{"compound": "pyrochlore Lu2Ru2O7", "method": "r2SCAN meta-GGA", "average linear CTE at 100 K [10⁻⁶/K]": 4.2, "average linear CTE at 200 K [10⁻⁶/K]": 6.7, "average linear CTE at 300 K [10⁻⁶/K]": 8.0, "average linear CTE at 400 K [10⁻⁶/K]": 8.7, "average linear CTE at 500 K [10⁻⁶/K]": 9.1, "average linear CTE at 700 K [10⁻⁶/K]": 9.4}
{"compound": "Nb3Ir2Pd", "space_group": "P4/mmm, #123", "method": "r2SCAN meta-GGA", "reflectance at 450 nm [%]": 57, "reflectance at 550 nm [%]": 59, "reflectance at 633 nm [%]": 57, "reflectance at 650 nm [%]": 57}
{"compound": "Pd5ZnBi", "space_group": "P4/mmm, #123", "method": "DFT (PBEsol)", "density of states within about 0.4 eV of the Fermi energy [states/eV per atom]": 0.546}
{"compound": "Mg6CrN5", "space_group": "P6_3/mcm, #193", "method": "r2SCAN meta-GGA", "dE_g/dP [meV/GPa]": -2.7, "calculated derivative of the band gap with respect to ln V [eV]": 0.29, "calculated dE_g^dir/d ln V [eV]": 0.15, "d ln μ/d ln V of the magnetic moment μ": 0.27, "bulk modulus B [GPa]": 108}
{"compound": "Au2Ga2Sb", "space_group": "P63/mmc", "method": "r2SCAN meta-GGA", "calculated E_gap with SO coupling [eV]": 0.00}
{"compound": "ZnTi2GeS6", "space_group": "Pnma, #62", "method": "r²SCAN+rVV10", "density ρ [g/cm3]": 3.58, "energy above the lowest-energy combination of other phases [meV/atom]": 36, "E_coh per atom [eV/atom]": 4.53, "DOS at the Fermi level [per eV per atom]": 0.06}
{"compound": "NaB3H8", "space_group": "Pmn2_1, #31", "method": "r2SCAN meta-GGA", "remark": "signs depend on the cell's orientation", "second-order nonlinear coefficient d32 [pm/V]": -0.42, "second-order nonlinear coefficient d33 [pm/V]": -0.33, "second-order nonlinear coefficient d31 [pm/V]": -0.14}
{"compound": "YPt4Ga2Al", "space_group": "R-3m", "method": "r2SCAN meta-GGA", "unscreened Drude plasma energy [eV]": 5.14, "smallest principal value of unscreened ħω_p [eV]": 3.65, "energy of the lowest plasmon mode [eV]": 16.93, "negative of the ratio of the real to the imaginary part of the permittivity at 633 nm": 0.47, "αs (opaque sample) [%]": 34, "visible transmittance T_vis at a film thickness of 10 nm [%]": 26}
{"compound": "BiGaSe3", "space_group": "Ama2, #40", "method": "GW (G₀W₀@r²SCAN)", "calculated bandgap energy [eV]": 2.18}
{"compound": "TiCuSn2", "space_group": "P4/nmm, #129", "method": "r2SCAN meta-GGA", "per-atom electron population of the occupied Ti(3d) states": 3.0, "centre of gravity of the occupied Ti 3d states with respect to the Fermi energy [eV]": -1.48, "per-atom electron population of the occupied Cu(3d) states": 9.7, "centre of gravity of the occupied Cu 3d states with respect to the Fermi energy [eV]": -3.33, "per-atom electron population of the occupied Sn(5s) states": 1.4, "centre of gravity of the occupied Sn 5s states with respect to the Fermi energy [eV]": -7.70}
{"compound": "YAlC", "space_group": "Cmcm", "method": "r²SCAN+rVV10", "electronic density of states at the Fermi level N(EF) [per eV per atom]": 0.12}
{"compound": "V6O5F19", "space_group": "P1, #1", "method": "r²SCAN+U+rVV10", "density ρ [g/cm3]": 3.36}
{"compound": "Ba3S2Te", "space_group": "P-3m1, #164", "method": "PET-OMAD-S+D3(BJ) (machine-learned potential)", "B0 [GPa]": 43}
{"compound": "C16H24CdN8O8", "space_group": "P-1, #2", "method": "r²SCAN+rVV10", "effective mass of electrons at an angle of 9° to the crystallographic a axis [m₀]": 2.9, "electron effective mass at 9° from the normal to the ac plane [m₀]": 6.6, "conduction-band effective mass at 6° from the c axis [m₀]": 16}
{"compound": "PbTiO3", "space_group": "R3m, #160", "system": "(10-10) facet", "method": "r2SCAN meta-GGA", "surface energy σ [J/m²]": 0.92}
{"compound": "BaCu2SnS4", "space_group": "P3121", "system": "(10-10) surface, ending in S over Sn, S and Cu, from the bulk band edges", "method": "r2SCAN meta-GGA", "surface electron affinity χ [eV]": 3.90, "expt.": "BaCu2SnS4 (P3121): surface electron affinity = 3.28 eV (film, UPS and inverse photoemission)"}